Calculated properties

Within optB88-vdW, Tl$_{2}$BiP$_{2}$S$_{7}$ (C2/c) is found to have a heat of formation of -0.42 eV atom⁻¹. Within r²SCAN, Y$_{6}$CAs$_{2}$ (P2$_{1}$/c) is found to have a heat of formation of -0.92 eV atom⁻¹. KAg$_{2}$PS$_{4}$ (I$\bar{4}$2m) was studied in r²SCAN, where its heat of formation equals -0.60 eV atom⁻¹. PdGe (F$\bar{4}$3m) was studied in PET-OMAD-S (machine-learned potential), where its heat of formation equals 0.07 eV atom⁻¹. Rb$_{4}$As$_{2}$O$_{7}$ (C2) was studied in r²SCAN, where its heat of formation equals -1.81 eV atom⁻¹. AgBi$_{2}$SbTe$_{4}$ (I4/mmm) was studied in OFR2 (remark: doubtful: it includes the strain energy of another functional's geometry), where its heat of formation equals -0.06 eV atom⁻¹. Within HSE, YGaCO (R$\bar{3}$m) is found to have a heat of formation of -1.46 eV atom⁻¹. CuHgSI (Pna2$_{1}$) was studied in r²SCAN, where its heat of formation equals -0.36 eV atom⁻¹. Experimentally, InSb (F-43m) has a formation enthalpy of -30.5 kJ/mol. Within OFR2, wurtzite InSb is found to have a heat of formation of -0.17 eV atom⁻¹. Within GGA-PBEsol, CuNiGe$_{3}$O$_{8}$ (Cm) is found to have a heat of formation of -1.32 eV atom⁻¹. As measured, Y2S3 (P21/m) has a formation enthalpy of -1180 kJ/mol (298 K). δ-Y$_{2}$S$_{3}$ was studied in rVV10, where its heat of formation equals -2.19 eV atom⁻¹. Zr$_{3}$Ni$_{2}$ (Immm) was studied in r²SCAN, where its heat of formation equals -0.28 eV atom⁻¹.